Calculated properties

CaMn2P2 (P-3m1) by DFT-PBEsol -> DOS within ~0.2 eV of E_F 0.666 states/eV per atom, spin polarization ratio near the Fermi energy 13.19 %, largest local spin magnetic moment μ_spin 1.656 μB; vs expt.: ordered moment 4.2 μB (single crystal, for Mn, 6 K, single-crystal neutron diffraction)
LaPt2Si (Cmcm) by DFT-r2SCAN -> bulk modulus B_0 134 GPa